Calculated properties

r²SCAN+rVV10 with HSE06 band edges run on CsKZrS₃ (space group C2/c, monoclinic), Cs(K) defect, under the most favorable growth conditions for the defect (remark: further charges may be stable) finished: defect formation energy ΔH_D,q (q = 0, E_F = E_V) = 0.46 eV
DFT (PBE) run on Sr₂SnSe₅ (space group P2₁2₁2, orthorhombic) finished: atomic volume = 28.1 A^3/atom; vs experimental value: volume 26.77 Å³/atom (293 K, diffraction)
HLE17 run on CsCl-type thallous bromide, after r2SCAN+rVV10 structural relaxation finished: calculated bandgap = 2.83 eV; vs experimental value: band gap 2.68 eV (CsCl type)
r²SCAN+rVV10 run on LuCu (space group Pnma) finished: atomic volume = 19.4 A^3/atom
r²SCAN with HSE06 band edges run on wurtz-stannite Li₂CdSiS₄, Si(Li) defect, under the most favorable growth conditions for the defect finished: ΔH_f (E_F = E_VBM + E_g/2) = 2.16 eV
DFT-LDA run on C15 TiCo₂ (space group Fd-3m, cubic) finished: DOS near E_F (about ±0.4 eV) = 1.345 states/eV per atom
r2SCAN meta-GGA run on SrAl₂(P₂O₇)₂ (space group P-1, triclinic), temp. 300 K finished: cubic anharmonic force as a percentage of the harmonic force at classical thermal displacements = 12, Γ_4ph as a percentage of Γ_total for heat-carrying phonons = 8, 100 × κ_C/(κ_P + κ_C) = 10
r2SCAN meta-GGA run on Mg2Ag7Al2 (space group Imm2) finished: spectral reflectance R(λ) at 450 nm = 72 %, spectral reflectance R(λ) at 550 nm = 69 %, spectral reflectance R(λ) at 633 nm = 68 %, spectral reflectance R(λ) at 650 nm = 68 %
HSE06 hybrid DFT run on Sm₂SCl₄ (space group C2/c, monoclinic) (remark: 4f levels left out) finished: calculated bandgap = 4.59 eV
r²SCAN+rVV10 run on Ba₃InAs₃ (space group Pnma, orthorhombic) finished: atomic volume = 33.3 A^3/atom; vs experimental value: volume 32.86 Å³/atom (diffraction)
r²SCAN+U and HSE06 run on HfV2O6 (space group C2/m) finished: static dielectric constant = 15.4
r2SCAN meta-GGA run on Hf₂Pd₂In (space group P4/mbm, tetragonal) finished: V_zz at the Hf nucleus = 19.5 ×10²¹ V/m², EFG asymmetry parameter η at the Hf site = 0.47, magnitude of the Hf quadrupole coupling constant = 1590 MHz, highest nuclear quadrupole resonance frequency of hafnium = 333 MHz, V_zz at the Pd nucleus = 7.52 ×10²¹ V/m², EFG asymmetry parameter η at the Pd site = 0.95
r²SCAN+U run on MgCrV(PO4)2F2 (space group P-1) finished: largest magnetic moment from the spin density integrated over an atomic sphere = 2.45 μ_B
r2SCAN meta-GGA run on GdRuO4 (space group C2/c), at 300 K finished: lattice thermal conductivity = 7.6 W m-1 K-1, κ_lat without phonon-isotope scattering = 7.7 W m-1 K-1, phonon thermal conductivity κ_ph in grains of size 100 nm = 4.8 W m-1 K-1, lattice thermal diffusivity (D_lat) = 2.9 mm²/s, C_V/V = 2.61 MJ/(m³ K), heat-capacity-weighted anharmonic linewidth (% of frequency) = 1.5
r²SCAN + SOC run on ScPSe2S2 (space group P-1), electrons finished: maximum PF/τ at room temperature = 7.7 ×10¹⁰ W/(m K² s), maximum PF/τ at 600 K = 15 ×10¹⁰ W/(m K² s), maximum PF/τ at 900 K = 21 ×10¹⁰ W/(m K² s)
BSE on r²SCAN run on MgIn2F8 (space group C2/m) finished: fluorine K-edge XANES linear dichroic signal = 2.04 Mb, BSE core-exciton binding energy of the first F K-edge peak = 1.0 eV
HSE06 hybrid DFT run on Mn5Si3-type Zr5Si3 (space group P63/mcm), Zr 3d5/2 core level finished: binding energy relative to the Fermi level = 177.88 eV
HSE06 hybrid DFT run on Cs₂H₂SiP₄O₁₄ (space group P-1, triclinic), (10-1) face, terminated by H (out of HP) over O, Cs, O, P (out of HP) and O, from the bulk band edges finished: surface EA = 0.28 eV
r²SCAN+U run on Nd₂Cu₂O₅ (space group Pbam, orthorhombic) finished: mean Bader atomic volume of neodymium = 15.6 Å^3, mean Bader atomic volume of copper = 9.3 Å^3, mean Bader atomic volume of oxygen = 11.7 Å^3
r²SCAN+rVV10 run on NdPmBr₃ (space group C2/m, monoclinic) finished: electron m* (∥ b) = 0.80 m_e, m_e* (8° from c*) = 1.8 m_e, electron effective mass m_e* at 8° from a = 6.2 m_e
r2SCAN meta-GGA run on half-Heusler TiRhSb finished: conduction-band Fröhlich electron–phonon coupling constant = 0.314, electron polaron stabilization energy = 11 meV, polaron mass for electrons = 0.70 m_e, Fröhlich coupling constant α for holes = 0.385, h⁺ polaron binding energy = 13 meV, hole-polaron mass m_pol = 1.1 m_e
DFT (PBEsol) run on BeTe (space group P42/mnm) finished: static dielectric constant = 8.2
r2SCAN meta-GGA run on Hf₃CuGa₃ (space group C2/m, monoclinic) finished: V_zz at the Cu nucleus = 2.41 ×10²¹ V/m², EFG asymmetry parameter η at the Cu site = 0.00, magnitude of the Cu quadrupole coupling constant = 12.8 MHz, highest nuclear quadrupole resonance frequency of copper = 6.40 MHz
r2SCAN meta-GGA run on Lu4Zr3O12 (space group P-1) finished: high-frequency dielectric constant = 4.29, lowest optical phonon frequency at Γ = 99 1/cm, maximum phonon frequency ω_max at Γ (with NAC) = 724 1/cm, mean polar phonon frequency = 196 1/cm, smallest principal static dielectric constant = 18.0
optPBE-vdW run on Cu2SnSSe2 (space group Cmc21) finished: calculated bandgap = 0.00 eV
r²SCAN+U run on MnCrF₅ (space group C2/c, monoclinic), temp. 300 K finished: median phonon mean free path for heat conduction = 1.6 nm, median group velocity of heat-carrying phonons = 2.8 km/s, median lifetime of heat-carrying phonons = 0.58 ps
r2SCAN meta-GGA run on Ca₄BiSbI₂ (space group P2/m, monoclinic) finished: r2SCAN band gap without spin-orbit coupling = 1.32 eV
r2SCAN meta-GGA run on K₂Ca₂BiAs (space group P4mm, tetragonal) finished: relative permittivity ε_r (electronic contribution, averaged over directions) = 5.724, isotropically averaged refractive index n(λ → ∞) = 2.393
r2SCAN meta-GGA run on K₃NpF₆ (space group P2₁/c, monoclinic) finished: atomic volume = 19.6 A^3/atom
r²SCAN with HSE06 band edges run on chalcopyrite CuInSe2 (space group I-42d), interstitial Cu, in the growth that favours it most finished: defect formation energy ΔH_D,q (q = +1, E_F = E_V) = 0.60 eV, defect formation energy ΔH_D,q (q = 0, E_F = E_V) = 1.35 eV
r²SCAN+U run on K3SrCe2O6 (space group C2/m) finished: spontaneous magnetization = 0.055 T, spin polarisation at the Fermi level = 100 %
r2SCAN meta-GGA run on Ba₃TiTa₄O₁₅ (space group Pc, monoclinic) finished: hull distance = 7 meV per atom, cohesive energy per atom = 7.01 eV per atom, density = 7.50 g cm⁻³, spin-orbit-corrected formation energy per atom = -3.301 eV per atom